DFT results

C₄H₁₀BaN₈O₆ (space group P1̄) by r²SCAN+rVV10 -> atomic volume 9.8 A^3/atom; vs measured: volume = 10.22 Å³/atom (153 K, diffraction)
AuIrHf (space group I4mm) by r2SCAN meta-GGA -> unscreened plasma frequency 2.60 eV, vF,rms 3.14 ×10⁵ m/s, ρλ 24.8 ×10⁻¹⁶ Ω m², ωp,min 2.13 eV, maximum plasma frequency 2.81 eV, resistivity × MFP along the best axis 21.7 ×10⁻¹⁶ Ω m²
AgPdY₂ (space group P4/mmm), biaxial ε∥ = -1%, (110) plane by optPBE-vdW -> min. optical phonon freq. at Γ (imag. as negative) 77.75 cm-1
Fe₂CaSi₂ (space group I4/mmm), ε_[001] = -3%, uniaxial by HSE06 hybrid DFT -> calculated bandgap 0.00 eV